CsPbF3 (perovskite, Pm-3m, Z = 1, high-temperature form) by measurement -> volume of the unit cell 111.3 Å³, or 22.26 Å³ per atom
Ca(OH)2 (portlandite, P-3m1, 5 atoms per cell) by measurement -> volume of the unit cell 54.28 Å³, or 10.86 Å³ per atom
Na3InSb2 (P21/c, Z = 8, diffraction) by measurement -> volume of the unit cell 1362 Å³, or 28.38 Å³ per atom
GdNiO3 (Pnma, Z = 4, powder, 303 K, synchrotron X-ray diffraction) by measurement -> volume of the unit cell 216.9 Å³, or 10.85 Å³ per atom
PbF2 (Pnma, Z = 4, diffraction) by measurement -> volume of the unit cell 190.9 Å³, or 15.91 Å³ per atom
H5C5SNO (Pca21, 104 atoms per cell, 293 K, diffraction) by measurement -> volume of the unit cell 1196 Å³, or 11.50 Å³ per atom
BaFe4O7 (P63/m, Z = 2, diffraction) by measurement -> volume of the unit cell 318.5 Å³, or 13.27 Å³ per atom
NH4BF4 (cubic KClO4 type, F-43m, Z = 4, second modification) by measurement -> volume of the unit cell 430.4 Å³, or 10.76 Å³ per atom
AlPO4 (cubic high-temperature, F-43m, Z = 4, 1320 K) by measurement -> volume of the unit cell 374.3 Å³, or 15.60 Å³ per atom
TlPO4 (Cmcm, 24 atoms per cell, X-ray diffraction) by measurement -> volume of the unit cell 305.6 Å³, or 12.73 Å³ per atom
Li3BS3 (Pnma, 28 atoms per cell, 293 K, diffraction) by measurement -> volume of the unit cell 505.5 Å³, or 18.05 Å³ per atom
HfRhSb (MgAgAs type, F-43m, 12 atoms per cell) by measurement -> volume of the unit cell 242.5 Å³, or 20.21 Å³ per atom